At the HSE06+D3(BJ) level, V2O5 (P-1) (remark: without LO-TO splitting) shows a highest zone-center phonon of 1100 cm⁻¹. Experimentally, V2O5 (layered V2O5 (PDF 41-1426), Pmmn) has a highest zone-centre phonon of 996 cm⁻¹ (powder, operando Raman spectroscopy).